DFT results

We ran DFT-HSE06 on Sr₂MnTeO₆ (P2₁/c, monoclinic) and found that its mean atomic volume is 13 Å³ per atom.
Experimentally, BaTiO3 (R3m) has a volume of 12.83 Å³/atom (diffraction). We ran DFT-r2SCAN on BaTiO3 (P63mc) and found that its mean atomic volume is 14 Å³ per atom.
We ran r²SCAN+rVV10 on IrTe₂Cl (Pca2₁, orthorhombic) and found that its mean atomic volume is 25 Å³ per atom.
In the lab, CaZn2As2 (P-3m1) at ambient pressure shows a volume of 21.03 Å³/atom (diffraction). We ran DFT-PBEsol on CaZn₂As₂ (P-3m1, trigonal) (under 6 GPa pressure) and found that its mean atomic volume is 19 Å³ per atom.